Calculated properties

Formula & Space group & Case & Functional & Remark & Result & measured \\
\hline
CaZnO2 & Pnma & - & HSE06 & - & calculated largest spacing between adjacent energy levels near the Fermi level 3.749 eV; calculated highest occupied to lowest unoccupied eigenvalue gap 3.749 eV & - \\
rhombohedral SrCaNF & #160 & point defect $\mathrm{Cl_{F}}$, 1 in 13 & HISS & - & calculated largest spacing between adjacent energy levels near the Fermi level 3.330 eV; calculated highest occupied to lowest unoccupied eigenvalue gap 3.330 eV & - \\
chalcopyrite AgAlS$_2$ & - & point defect $\mathrm{Ir_{Ag}}$, 1 in 10 & HSE06 & - & calculated largest spacing between adjacent energy levels near the Fermi level 1.742 eV; calculated highest occupied to lowest unoccupied eigenvalue gap 1.742 eV & undoped AgAlS2 (I-42d): band gap 3.19 eV (single crystal, 300 K, thermoreflectance) \\
tetragonal MgZn$_5$O$_6$ & #115 & point defect $\mathrm{H_{i}}^{0}$, 48-atom cell & HSE06 & - & calculated largest spacing between adjacent energy levels near the Fermi level 2.403 eV; calculated highest occupied to lowest unoccupied eigenvalue gap 0.000 eV & - \\
kesterite Cu$_2$ZnSnS$_4$ & - & point defect $\mathrm{As_{Cu}}$ (site 1 of 2), 1 in 8 & r2SCAN & - & calculated largest spacing between adjacent energy levels near the Fermi level 0.271 eV; calculated highest occupied to lowest unoccupied eigenvalue gap 0.271 eV & - \\
double perovskite Bi$_2$MnNiO$_6$ & #14 & - & PBE0-1/3 & - & calculated largest spacing between adjacent energy levels near the Fermi level 3.545 eV; calculated highest occupied to lowest unoccupied eigenvalue gap 3.545 eV; largest on-site spin moment 2.850 μ_B & - \\
BeHg6Te7 & R3 & neutral Be interstitial, 28-atom cell & HSE06 & - & calculated largest spacing between adjacent energy levels near the Fermi level 0.383 eV; calculated highest occupied to lowest unoccupied eigenvalue gap 0.383 eV & - \\
orthorhombic InGa$_2$Al$_4$P$_7$ & #44 & - & optB88-vdW & - & calculated largest spacing between adjacent energy levels near the Fermi level 1.522 eV; calculated highest occupied to lowest unoccupied eigenvalue gap 1.522 eV & - \\
trigonal CsMnBiCl$_6$ & #149 & - & rSCAN & - & calculated largest spacing between adjacent energy levels near the Fermi level 3.592 eV; calculated highest occupied to lowest unoccupied eigenvalue gap 3.592 eV & - \\
monoclinic Ga$_7$AlP$_8$ & #8 & - & PBEsol+D3(BJ) & - & calculated largest spacing between adjacent energy levels near the Fermi level 0.730 eV; calculated highest occupied to lowest unoccupied eigenvalue gap 0.730 eV & - \\
orthorhombic Cd$_2$Zn$_4$S$_3$Se$_3$ & #25 & point defect $\mathrm{V_{Se}}^{0}$ (site 2 of 3), 24-atom cell & r²SCAN+SOC & - & calculated largest spacing between adjacent energy levels near the Fermi level 1.482 eV; calculated highest occupied to lowest unoccupied eigenvalue gap 1.482 eV & - \\
rutile TiO$_2$ & #136 & point defect $\mathrm{La_{Ti}}$, 12.5% La & HSE06 & - & calculated largest spacing between adjacent energy levels near the Fermi level 3.998 eV; calculated highest occupied to lowest unoccupied eigenvalue gap 0.000 eV & undoped TiO2 (rutile, P42/mnm): band gap 3.0 eV \\
Y2GeO5 & C2/c & P substituting for Ge, 1 in 4 & r²SCAN+rVV10 & - & calculated largest spacing between adjacent energy levels near the Fermi level 4.805 eV; calculated highest occupied to lowest unoccupied eigenvalue gap 0.000 eV & - \\
rhombohedral Sr$_3$Sc$_4$O$_9$ & #146 & point defect $\mathrm{Ca_{Sc}}$ (site 2 of 4), 1 in 8 & RS-DDH & - & calculated largest spacing between adjacent energy levels near the Fermi level 4.302 eV; calculated highest occupied to lowest unoccupied eigenvalue gap 1.244 eV; total magnetic moment per cell 1 μ_B; largest on-site spin moment 0.332 μ_B & - \\
BaNiO3 (barium nickelate) & P6_3mc & - & TASK & - & calculated largest spacing between adjacent energy levels near the Fermi level 1.547 eV; calculated highest occupied to lowest unoccupied eigenvalue gap 1.547 eV & - \\
Lu2TaNbO8 & P2 & - & HISS & - & calculated largest spacing between adjacent energy levels near the Fermi level 5.954 eV; calculated highest occupied to lowest unoccupied eigenvalue gap 5.954 eV & - \\
TlOCl & - & point defect $\mathrm{Br_{Cl}}$ in a sheet, 1 in 8 & r²SCAN+rVV10 & - & calculated largest spacing between adjacent energy levels near the Fermi level 1.445 eV; calculated highest occupied to lowest unoccupied eigenvalue gap 1.445 eV & - \\
RuAgF6 & P-31c & - & HSE06 & doubtful & calculated largest spacing between adjacent energy levels near the Fermi level 2.735 eV & - \\
tetragonal AgAlO$_2$ & #122 & point defect $\mathrm{Ag_{i}}^{0}$, 32-atom cell & HSE06 & - & calculated largest spacing between adjacent energy levels near the Fermi level 1.516 eV; calculated highest occupied to lowest unoccupied eigenvalue gap 0.000 eV & undoped AgAlO2 (Pna21): band gap 2.83 eV \\
monoclinic Ga$_2$PAs & #11 & - & HSE06 & - & calculated largest spacing between adjacent energy levels near the Fermi level 1.065 eV; calculated highest occupied to lowest unoccupied eigenvalue gap 1.065 eV & Ga2PAs (alloy, F-43m): band gap 2.0 eV (300 K) \\
rhombohedral Bi$_2$Se$_3$ & #166 & - & N12-SX & - & calculated largest spacing between adjacent energy levels near the Fermi level 0.919 eV; calculated highest occupied to lowest unoccupied eigenvalue gap 0.919 eV & band gap 0.28 eV (tetradymite type) \\
stannite Cu2CdGeSe4 & I-42m & Br substituting for Se, 1 in 16 & HSE06 & doubtful & calculated largest spacing between adjacent energy levels near the Fermi level 0.392 eV & undoped Cu2CdGeSe4 (stannite, I-42m): band gap 1.29 eV (300 K, indirect) \\
scheelite-type ScVO4 & I41/a & Pb substituting for V, 25% Pb & SCAN0 & - & calculated largest spacing between adjacent energy levels near the Fermi level 3.145 eV; calculated highest occupied to lowest unoccupied eigenvalue gap 0.627 eV; total magnetic moment per cell 1 μ_B; largest on-site spin moment 0.299 μ_B & undoped ScVO4 (I41/amd): optical gap 3.49 eV (77 K, lowest band of the luminescence excitation spectrum) \\
monoclinic Al$_8$PAs$_5$Sb$_2$ & #6 & point defect $\mathrm{V_{Al}}^{0}$ (site 8 of 8), 48-atom cell & HSE06 & doubtful: a missing or small moment may come from starting with too little spin, or none & calculated largest spacing between adjacent energy levels near the Fermi level 1.362 eV; calculated highest occupied to lowest unoccupied eigenvalue gap 0.000 eV & - \\